1. glassy tantalum aluminum niobium silicon oxide (Al/(Ta+Al+Nb+Si) = 0.19, Nb/(Ta+Al+Nb+Si) = 0.12, Si/(Ta+Al+Nb+Si) = 0.08): r2SCAN with HSE06's shift (remark: a learned potential made the glass) theoretical Tauc gap 4.576 eV, refractive index at 633 nm 1.971
2. monoclinic Mo3WO12 (Cm), +3% (001) biaxial strain, out-of-plane dimension fixed: SOGGA11 (remark: doubtful) hole mass (harmonic mean over directions) 2.558 m_e
3. monoclinic BiGaTe (Pm): r2SCAN+rVV10 bulk modulus 22 GPa
4. K2SrCaF6 (P21/c): r2SCAN meta-GGA hole mass (at 7° from the normal to the ab plane) 19 m_e, hole mass (along b) 33 m_e, hole mass (at 7° from a) 42 m_e
5. Cu2CdO4 (I41/a), (213) surface: r2SCAN meta-GGA (remark: may be polar) surface energy 1.5 J/m²
6. tetragonal CrNi12Cu3 (P4/mmm): r2SCAN meta-GGA net magnetic moment 0.4 μB per atom
7. orthorhombic lanthanum orthotantalate, -3% equibiaxial strain in (100): r2SCAN+SOC theoretical band gap 3.5 eV
8. CaSnF6 (R-3), O on F's site: HSE06 hybrid DFT transition level above valence band (+2/+1) 0.41 eV, transition level below conduction band (+2/+1) 7.73 eV, transition level above valence band (+1/0) 2.01 eV, transition level below conduction band (+1/0) 6.13 eV, transition level above valence band (0/-1) 5.08 eV, transition level below conduction band (0/-1) 3.07 eV
9. orthorhombic BaMg2Ni (Cmcm): r2SCAN meta-GGA elastic constant (C44) 19.2 GPa, elastic constant (C55) 26.3 GPa, elastic constant (C66) 19.7 GPa
10. WC-type tungsten mononitride, Co_W center, 1 of 18 replaced: HSE06 hybrid DFT density of states within about 0.4 eV of the Fermi level 0.353 states/eV per atom
11. Hf2Zn3Ga3 (Pmmm): r2SCAN meta-GGA formation energy -0.4 eV per atom
12. Ta4NiRh (I422): r2SCAN meta-GGA plasma frequency 3.01 eV, rms Fermi velocity 2.69 ×10⁵ m/s, resistivity times mean free path 16.2 ×10⁻¹⁶ Ω m², lowest plasma frequency 2.87 eV, highest plasma frequency 3.26 eV, resistivity times mean free path along best axis 15.1 ×10⁻¹⁶ Ω m²
13. monoclinic AgBi2GeTe4 (P2/m): r2SCAN+rVV10 band centre from the Fermi level (filled shells, Te 5p) -3.47 eV
14. zircon-type scandium orthovanadate, +2% equibiaxial strain in (001): HSE06 hybrid DFT strain normal to the (001) plane -1.273 %
15. tetragonal Hf2TiRh (P4/mmm): r2SCAN meta-GGA states at the Fermi level per eV per atom of its element (Hf 5d) 0.38, states at the Fermi level per eV per atom of its element (Ti 3d) 0.45, states at the Fermi level per eV per atom of its element (Rh 4d) 0.22
16. Ba11Sb4Te5 (Cc): r2SCAN+rVV10 formation energy -1.7 eV per atom
17. cubic Cd8Te7Se (F-43m), Be_i center: r2SCAN+rVV10, against HSE06's band edges defect's donor level, below the conduction-band bottom 0.05 eV
18. triclinic Pb3CrO6 (01-1) (P-1), NM calculation: r2SCAN meta-GGA surface energy 0.3 J/m²
19. Pd8SiP2 (C2/m): r2SCAN meta-GGA permittivity at 633 nm (ε1) -1.6, permittivity at 633 nm (ε2) 20
20. orthorhombic MgScInSe4 (Imma): r2SCAN+rVV10 density 4.70 g/cm³, energy above competing phases 23 meV/atom, cohesive energy 4.14 eV/atom
21. cubic ZrTaV4 (F-43m), 1:1 superlattice: PET-MAD-S 1.6 (machine-learned potential) shear modulus (Hill average) 43.12 GPa, Young's modulus (Hill average) 116.7 GPa, highest zone-centre vibration of the computed cell 246.5 cm⁻¹, Poisson's ratio (Hill average) 0.353, longitudinal speed of sound in a polycrystal 4.763 km/s, transverse speed of sound in a polycrystal 2.271 km/s
22. rhombohedral Tl2ScInF6 (R-3): r2SCAN shifted to the HSE06 gap onset of direct absorption at 1 per μm 4.08 eV, theoretical onset above band gap 0.65 eV, onset of direct absorption at 10 per μm 4.11 eV, direct absorption at 589 nm 0.00 per μm, efficiency of an ideal solar cell 0.5 μm thick by direct absorption 0.0 %
23. red bronze KMo3O9 (C2/m): DFT-LDA volume 13 Å³ per atom [measured: volume = 13.59 Å³/atom (diffraction)]
24. rhombohedral ScCrN2 (R-3m): r2SCAN meta-GGA bulk over shear modulus 1.28, longitudinal sound speed 9.67 km/s, transverse sound speed 5.99 km/s, mean sound speed 6.60 km/s, Debye temperature 913 K, minimum lattice thermal conductivity 2.6 W/(m K)